First-principles data

## gamma-BeF4Na2 (space group Pnma, No. 62)
r2SCAN+rVV10 results
calculated band-gap energy: 7.69 eV

## CoLaSi (space group P4/nmm, No. 129)
r2SCAN+rVV10 results
remark: the magnetic order is undecided
site magnetic moment (max.): 0.84 Bohr magnetons
magnetisation μ0M: 0.00 T
magnitude of the spin polarisation of the Fermi-level density of states: 0.0 %
energy change from FM to the most stable non-FM ordering: -3 meV per magnetic atom

## double perovskite La2MgO6Ti
DFT-r2SCAN results
remark: without LO-TO splitting
highest-frequency Γ mode without LO–TO splitting: 749 cm-1
experimental value: highest zone-centre phonon 722.2 cm⁻¹ (powder, Raman)

## CuSbTe2Ti (space group P-3m1, No. 164)
DFT-r2SCAN results
mean atomic volume: 25.8 Å³/atom